crystal; space group; experiment; functional; remark; result
VGeSi; P3_212, No. 153; -; r2SCAN; -; "maximum atomic magnetic moment μ_max 0.30 μ_B; volume magnetization μ_0M 0.09 T; magnitude of the spin polarization at the Fermi level 26 %; ferromagnetic stabilization energy relative to the lowest competing magnetic order 3 meV per magnetic atom"
rubidium copper trichloride; Pbcn, No. 60; -; r2SCAN; -; "maximum atomic magnetic moment μ_max 0.58 μ_B; volume magnetization μ_0M 0.00 T; ferromagnetic stabilization energy relative to the lowest competing magnetic order -3 meV per magnetic atom"
NaCu(SO4)F; C2/c, No. 15; -; r2SCAN; -; "maximum atomic magnetic moment μ_max 0.72 μ_B; volume magnetization μ_0M 0.00 T; ferromagnetic stabilization energy relative to the lowest competing magnetic order -25 meV per magnetic atom"
Ba4Fe3O8; I4/mmm, No. 139; -; r²SCAN+U; -; "maximum atomic magnetic moment μ_max 3.72 μ_B; volume magnetization μ_0M 0.00 T; ferromagnetic stabilization energy relative to the lowest competing magnetic order -127 meV per magnetic atom"
BaCo2GeAs; I4mm, No. 107; -; r2SCAN; -; "maximum atomic magnetic moment μ_max 1.02 μ_B; volume magnetization μ_0M 0.00 T; magnitude of the spin polarization at the Fermi level 0.0 %; ferromagnetic stabilization energy relative to the lowest competing magnetic order -29.8 meV per magnetic atom"
VMnP2; Pmc21; -; r2SCAN; the magnetic order is undecided; "maximum atomic magnetic moment μ_max 2.80 μ_B; volume magnetization μ_0M 0.40 T; magnitude of the spin polarization at the Fermi level 24 %; ferromagnetic stabilization energy relative to the lowest competing magnetic order 0.7 meV per magnetic atom"
Cs4CoO2F3; P4/nmm, No. 129; -; r2SCAN; -; "maximum atomic magnetic moment μ_max 2.58 μ_B; volume magnetization μ_0M 0.00 T; ferromagnetic stabilization energy relative to the lowest competing magnetic order -99 meV per magnetic atom"
AgFeO2; I-42d; -; r²SCAN+U; -; "maximum atomic magnetic moment μ_max 3.70 μ_B; volume magnetization μ_0M 0.00 T; ferromagnetic stabilization energy relative to the lowest competing magnetic order -263 meV per magnetic atom"
CsCrF3; I4/mcm; -; r²SCAN+U; -; "maximum atomic magnetic moment μ_max 3.07 μ_B; ferromagnetic stabilization energy relative to the lowest competing magnetic order -7 meV per magnetic atom"
Eu2Cr5O10; P-1; -; r²SCAN+U; the magnetic order is undecided; "maximum atomic magnetic moment μ_max 6.31 μ_B; volume magnetization μ_0M 0.55 T; magnitude of the spin polarization at the Fermi level 100 %; ferromagnetic stabilization energy relative to the lowest competing magnetic order -26 meV per magnetic atom"
LiAgCoF6; Pc, No. 7; -; r2SCAN; -; "maximum atomic magnetic moment μ_max 3.00 μ_B; volume magnetization μ_0M 0.00 T; ferromagnetic stabilization energy relative to the lowest competing magnetic order -10.5 meV per magnetic atom"
cobalt dioxide; I4_1/amd, No. 141; -; r2SCAN; -; "maximum atomic magnetic moment μ_max 0.59 μ_B; volume magnetization μ_0M 0.41 T; magnitude of the spin polarization at the Fermi level 83 %; ferromagnetic stabilization energy relative to the lowest competing magnetic order 11 meV per magnetic atom"
UNi2H6; P6/mmm, No. 191; -; r2SCAN; -; "maximum atomic magnetic moment μ_max 2.21 μ_B; volume magnetization μ_0M 0.00 T; magnitude of the spin polarization at the Fermi level 0.0 %; ferromagnetic stabilization energy relative to the lowest competing magnetic order -6 meV per magnetic atom"
scandium dichloride; R3m, No. 160; -; PBEsol; the magnetic order is undecided; "maximum atomic magnetic moment μ_max 0.49 μ_B; volume magnetization μ_0M 0.16 T; magnitude of the spin polarization at the Fermi level 40 %; ferromagnetic stabilization energy relative to the lowest competing magnetic order 1 meV per magnetic atom"
Sr2CuWO6; I4/m; ordered moment 0.57 μB (for Cu, 3 K, high-flux neutron powder diffraction); r²SCAN+U; -; "maximum atomic magnetic moment μ_max 0.68 μ_B; volume magnetization μ_0M 0.00 T; ferromagnetic stabilization energy relative to the lowest competing magnetic order -26 meV per magnetic atom"
RbCr2F6; Pnma; -; r²SCAN+U; -; "maximum atomic magnetic moment μ_max 3.10 μ_B; volume magnetization μ_0M 0.62 T; ferromagnetic stabilization energy relative to the lowest competing magnetic order 1 meV per magnetic atom"
Eu2I3Br; Pmc21; -; r²SCAN+rVV10; the magnetic order is undecided; "maximum atomic magnetic moment μ_max 6.93 μ_B; volume magnetization μ_0M 0.79 T; ferromagnetic stabilization energy relative to the lowest competing magnetic order 1 meV per magnetic atom"
Fr9Mn2O2F9; Cmcm, No. 63; -; r²SCAN+U; the magnetic order is undecided; "maximum atomic magnetic moment μ_max 4.25 μ_B; volume magnetization μ_0M 0.00 T; ferromagnetic stabilization energy relative to the lowest competing magnetic order -48 meV per magnetic atom"
NbRh; Pmma, No. 51; -; r2SCAN; -; "maximum atomic magnetic moment μ_max 0.06 μ_B; volume magnetization μ_0M 0.03 T; magnitude of the spin polarization at the Fermi level 1 %; ferromagnetic stabilization energy relative to the lowest competing magnetic order 0.0 meV per magnetic atom"
rhombohedral chromium(III) selenide; -; ordered moment 2.6 μB (for Cr, 6.5 K, quoted from the magnetic structure study of Adachi et al.); r2SCAN; -; "maximum atomic magnetic moment μ_max 3.03 μ_B; volume magnetization μ_0M 0.68 T; magnitude of the spin polarization at the Fermi level 100 %; ferromagnetic stabilization energy relative to the lowest competing magnetic order 15 meV per magnetic atom"
Gd2HfO4Te; P4/mmm, No. 123; -; PBE; -; "maximum atomic magnetic moment μ_max 6.76 μ_B; volume magnetization μ_0M 0.00 T; ferromagnetic stabilization energy relative to the lowest competing magnetic order -6 meV per magnetic atom"
RbMn2Cl6; I-4m2, No. 119; -; r²SCAN+U; -; "maximum atomic magnetic moment μ_max 4.22 μ_B; volume magnetization μ_0M 0.44 T; magnitude of the spin polarization at the Fermi level 100 %; ferromagnetic stabilization energy relative to the lowest competing magnetic order 58 meV per magnetic atom"
MnFeOF3; P-1, No. 2; -; r²SCAN+U; -; "maximum atomic magnetic moment μ_max 4.20 μ_B; volume magnetization μ_0M 0.00 T; ferromagnetic stabilization energy relative to the lowest competing magnetic order -91 meV per magnetic atom"
Mn2BeGa; Fm-3m, No. 225; -; r2SCAN; -; "maximum atomic magnetic moment μ_max 3.42 μ_B; volume magnetization μ_0M 1.56 T; magnitude of the spin polarization at the Fermi level 11 %; ferromagnetic stabilization energy relative to the lowest competing magnetic order 105 meV per magnetic atom"